Computed values

- Zr2TiN2 (C2/m): r2SCAN volume 13.5 Å3/atom
- V4TiO8 (C2/m): MACE-MPA-0 (machine-learned potential) (remark: not the ground state) volume 11.4 Å3/atom
- HfZn3 (Pm-3m): SOGGA volume 15.5 Å3/atom
- K4W2O6S2·3H2O (C2/c): r2SCAN volume 16.4 Å3/atom
- In2TeSe (P-3m1): PET-OMAD-S+D3(BJ) (machine-learned potential) volume 30.1 Å3/atom
- MgHfZnSn (Pmmm): r2SCAN volume 19.2 Å3/atom
- potassium lead chloride (KPb2Cl5) (P21/c): rev-vdW-DF2 (remark: it relaxed far from the starting structure) volume 27.3 Å3/atom [measured: volume 27.44 Å³/atom (diffraction)]
- Pd7Bi3 (C2/m): r2SCAN volume 18.1 Å3/atom
- Ba2MnThSe5 (Cmc21): r2SCAN+rVV10 volume 30.0 Å3/atom
- La2AlSi2 (Immm): r2SCAN volume 23.6 Å3/atom
- Hf2ZrSnO8 (P-42m): Hartree-Fock volume 11.1 Å3/atom
- Cs2CaMgSb2 (P-4m2): r2SCAN volume 40.2 Å3/atom